r2SCAN meta-GGA run on natrotantite (Ta4Na2O11) finished: shear modulus μ = 57.9 GPa, modulus of elasticity = 156 GPa
r2SCAN meta-GGA run on Sr2PdGa3Al4 (space group P-4m2) finished: 11 component of the elastic stiffness tensor in Voigt notation = 107 GPa, 12 component of the elastic stiffness tensor in Voigt notation = 36.3 GPa, 13 component of the elastic stiffness tensor in Voigt notation = 49.1 GPa, 33 component of the elastic stiffness tensor in Voigt notation = 114 GPa, 44 component of the elastic stiffness tensor in Voigt notation = 31.0 GPa, 66 component of the elastic stiffness tensor in Voigt notation = 35.2 GPa
r2SCAN meta-GGA run on rhombohedral PtSr4O6 (space group R-3c), at a temperature of 600 K finished: lattice thermal conductivity along the a axis within a single 100 nm grain = 1.7 W/m-K, lattice thermal conductivity along the b axis within a single 100 nm grain = 1.7 W/m-K, lattice thermal conductivity along the c axis within a single 100 nm grain = 1.9 W/m-K
r2SCAN with HSE06 band edges run on triclinic V4Bi6CaO20 (space group P-1), substitutional Si on the vanadium site, lattice site 2i, frac. coords [0.34, 0.38, 0.25] (remark: further charges may be stable) finished: free-to-bound emission linewidth at room temperature (electron capture in charge state 0) = 0.66 eV
r2SCAN meta-GGA run on tetragonal Cu2CaSiS4 (space group I-42m) (remark: without LO-TO splitting) finished: ω_max(Γ) = 515 1/cm
r2SCAN meta-GGA run on orthorhombic Co8ZrYB2 (space group Cmmm) finished: ρλ along the worst axis = 26.1 ×10⁻¹⁶ Ω m²
r2SCAN+U+rVV10 run on monoclinic Mg9CuO10 (space group C2/m) finished: crystallographic density Dx = 3.97 g/cm3, energy relative to the most stable decomposition products = 20 meV atom⁻¹
r2SCAN meta-GGA run on orthorhombic ScCuCsS3 (space group Cmcm) finished: number of 5p electrons per cesium atom in filled states = 6.0, centroid of the occupied Cs 5p PDOS (EF = 0) = -8.09 eV, number of 3d electrons per copper atom in filled states = 9.5, centroid of the occupied Cu 3d PDOS (EF = 0) = -2.60 eV, number of 3d electrons per scandium atom in filled states = 1.7, number of 3p electrons per sulfur atom in filled states = 4.9
r2SCAN+U run on triclinic FeP2TeO8 (space group P-1) finished: number of 5p electrons per tellurium atom in filled states = 1.8, tellurium 5p band centre (filled states only, valence band top at zero) = -6.97 eV, number of 2p electrons per oxygen atom in filled states = 4.9, oxygen 2p band centre (filled states only, valence band top at zero) = -4.70 eV
HSE06 hybrid DFT run on hexagonal CuCaAs (space group P-6m2) finished: calculated Eg = 0.0 eV
r2SCAN meta-GGA run on tetragonal Au2AgBa2 (space group P4/mbm) finished: ε2^inter(0.5 eV) = 42, ε2^inter(0.75 eV) = 27, ε2^inter(1 eV) = 24, ε2^inter(1.25 eV) = 18, ε2^inter(1.5 eV) = 20, ε2^inter(2 eV) = 13
r2SCAN+rVV10 run on triclinic C15H13Br2MnN3 (space group P-1) finished: number of 2p electrons per carbon atom in filled states = 2.7, carbon 2p band centre (filled states only, valence band top at zero) = -5.65 eV, number of 4p electrons per bromine atom in filled states = 5.7, bromine 4p band centre (filled states only, valence band top at zero) = -2.16 eV
r2SCAN meta-GGA run on CaLaGaO4 (space group Pnma) finished: static relative permittivity = 12; vs experimental value: CaLaGaO4 (alloy, I4/mmm): static permittivity = 19.5 (microwave dielectric measurement)
r2SCAN meta-GGA run on monoclinic In3Au2Ba2 (space group C2/m) finished: electric field gradient Vzz at Ba = -11.8 ×10²¹ V/m², electric field gradient asymmetry η at the barium nucleus = 0.83, Ba NQCC (absolute value) = 67.4 MHz, highest Ba NQR frequency = 37.4 MHz
r2SCAN with HSE06 band edges run on ReSi on InAs(110) (remark: this method failed its lab check) finished: n-type Schottky barrier = -0.59 eV, p-type Schottky barrier = 0.84 eV
r2SCAN meta-GGA run on hexagonal Mn2P (remark: In frozen waves, with the same functional and other k-points, the mode nearest to the one at 317 cm⁻¹ lies at 330, so that frequency is doubtful) finished: percentage change in lattice constant a for a volume change of 1% = 0.28, Δc/c (%) per 1% ΔV/V = 0.44
HSE06 hybrid DFT run on (100)-oriented triclinic Sc5Cu5O13 surface (space group P1), O termination above Sc, from the bulk band edges finished: surface ionisation energy = 6.8 eV
HSE06 hybrid DFT run on monoclinic NbSr2N3 (space group C2/c) finished: electronic contribution to the dielectric constant = 5.27, refractive index (RI) = 2.30, n_max − n_min = 0.064, sub-gap reflectivity R = 0.155, electronic polarisability = 14.9 Å³ per formula unit
HSE06 hybrid DFT run on (010)-oriented triclinic BaPF7 surface (space group P-1), F termination above F and Ba, from the bulk band edges finished: surface ionisation energy = 9.3 eV
r2SCAN meta-GGA run on trigonal In3NAs2 (space group P3m1), biaxially strained by -1% in the (10-10) plane finished: lowest optical phonon frequency at Γ (imaginary shown as negative) = 34.97 1/cm
r2SCAN+rVV10 run on orthorhombic PdNb2Se6 (space group Cmc21) finished: interlayer sliding barrier = 2.33 meV/Å^2, sliding barrier ΔE_slide (larger value if there are two inequivalent gaps) = 2.33 meV/Å^2
TPSS run on rhombohedral FeHf2N (space group R-3m) finished: magnetic moment per atom = 0.3 μB/atom
r2SCAN+rVV10 run on orthorhombic Np2LiCsTe4 (space group Cmcm) finished: Li NQCC (absolute value) = 0.049 MHz, highest Li NQR frequency = 0.025 MHz
r2SCAN meta-GGA run on hexagonal SnAuY (space group P63mc) finished: ε2^inter(0.5 eV) = 1.2, ε2^inter(0.75 eV) = 7.6, ε2^inter(1 eV) = 20, ε2^inter(1.25 eV) = 15, ε2^inter(1.5 eV) = 14, ε2^inter(2 eV) = 31
GAM run on Rb2CdZn2O4 (space group C2/m), (110) surface, 9.8 Å film finished: surface ionisation energy = 4.0 eV
HSE06+SOC run on monoclinic VAgF6 (space group C2/m), n-type carriers (remark: The electrons are so heavy that they may hop rather than move in bands, which the calculation assumes) finished: thermoelectric power at room temperature and a carrier density of 1e+18 cm⁻³ = -761 uV/K, thermoelectric power at room temperature and a carrier density of 1e+19 cm⁻³ = -563 uV/K, thermoelectric power at room temperature and a carrier density of 1e+20 cm⁻³ = -366 uV/K, thermoelectric power at room temperature and a carrier density of 1e+21 cm⁻³ = -175 uV/K
r2SCAN meta-GGA run on tetragonal Mo2MgO4 (space group I-4m2) finished: calculated direct band gap = 1.01 eV
r2SCAN+rVV10 run on (112)-oriented tetragonal AuPd3Ba2Sb4 surface (space group P-4m2), PdSb termination above Ba2PdAuSb2 finished: tensile surface stress τ averaged over in-plane directions = 0.2 N/m
r2SCAN meta-GGA run on cubic SnCuPd2 (space group Fm-3m) finished: 11 component of the elastic stiffness tensor in Voigt notation = 161 GPa, 12 component of the elastic stiffness tensor in Voigt notation = 158 GPa, 44 component of the elastic stiffness tensor in Voigt notation = 74.4 GPa
r2SCAN meta-GGA run on monoclinic Cu3AsSeS3 (space group Cm) finished: density of electronic states at εF = 0.087 per eV per atom
r2SCAN meta-GGA run on tetragonal NiPt2Mg (space group P4/mmm), AFM stacking of FM (001) layers finished: magnetic moment per atom = 0.0 μB/atom
r2SCAN+rVV10 run on rhombohedral YKSe2 (space group R-3m) finished: distance to the convex hull = 0.0 meV atom⁻¹, E_coh = 4.73 eV/atom, crystallographic density Dx = 4.16 g/cm3